Computed values

Calculations on AgBaTe2 (space group P4/nmm) with r2SCAN+rVV10 yield an unscreened intraband plasma energy of 4.32 eV, a lowest of the three principal unscreened plasma energies of 0.06 eV, a lowest plasmon energy ħω_pl of 1.82 eV, an interband transition threshold of 1.24 eV, a width of the transparency window above the plasmon of 0.21 eV and a solar absorptivity of the opaque material of 56 %.
With r2SCAN+U, we obtain for V4O7F5 (space group P1) a formation energy from the elements of -2.57 eV atom⁻¹.
Calculations on Lu2GeO5 (space group Pnma) with r2SCAN meta-GGA yield a cv at 298 K of 0.303 J/(g K).
Calculations on ordered PbZr0.5Ti0.5O3 (space group I4mm) with r2SCAN meta-GGA yield a maximum clamped-ion Pockels coefficient of 1.54 pm/V.
With GFN1-xTB (tight binding), we obtain for Rh (rhodium metal) (space group R-3m) (at a pressure of 6 GPa) a V/N of 13.9 Å³ per atom. As measured, Rh (Fm-3m) at ambient pressure has a volume of 13.75 Å³/atom (diffraction).
With r2SCAN+SOC, we obtain for Co2TaTiSi2 (space group Amm2) (ε_biax = -2.4% in the (010) plane) a V/N of 12.8 Å³ per atom.
With HSE06 hybrid DFT, we obtain for Cu3CaO4(110) (space group Pm-3n) (terminated by a half-occupied layer of CuO2 over Cu, from the bulk band edges) an E_vac − E_CBM of 4.10 eV.
With r2SCAN meta-GGA, we obtain for MnTa2Se4 (space group C2/m) a stiffness matrix element C11 of 128 GPa, a stiffness matrix element C12 of 43.3 GPa, a stiffness matrix element C13 of 40.8 GPa, a stiffness matrix element C22 of 153 GPa, a stiffness matrix element C23 of 63.0 GPa and a stiffness matrix element C33 of 164 GPa.
Calculations on SrTiO3 (100) (Pm-3m)/CdZnTe2 (001) (P-4m2) [zincblende (100)], lattice match 2 with r2SCAN+rVV10 yield an ideal work of separation of 0.733 J/m2, a shortest interfacial contact distance of 1.91 Å and an interface dipole (ID) of -2.37 eV.
Calculations on C18H13Cl2N3OS (space group P-1) with r2SCAN+rVV10 shifted to the HSE06 gap yield a refractive index at 589 nm in a direction 31° from the b axis of 1.56, a principal refractive index at 589 nm (axis inclined 40° to c) of 1.98 and a refractive index at 589 nm in a direction 37° from the a axis of 2.23.
Calculations on In2Ag3Ca2 (space group C2/m) with r2SCAN meta-GGA (remark: metallic, and in good metals electrons carry most of the heat) yield a Pugh's ratio B/G of 3.85, a P-wave velocity VP of 3.34 km/s, a shear wave velocity of 1.47 km/s, a Debye-averaged speed of sound of 1.66 km/s, a ΘD of 171 K and a minimum lattice thermal conductivity of 0.42 W m-1 K-1.
With r2SCAN meta-GGA, we obtain for SrNi2Sn2O7 (space group I4/mmm) an antiferromagnetic transition temperature of 147 K, a mean-field ordering temperature of 334 K, a paramagnetic Curie temperature θp of -298 K and a maximum magnon propagation speed of 42 km/s.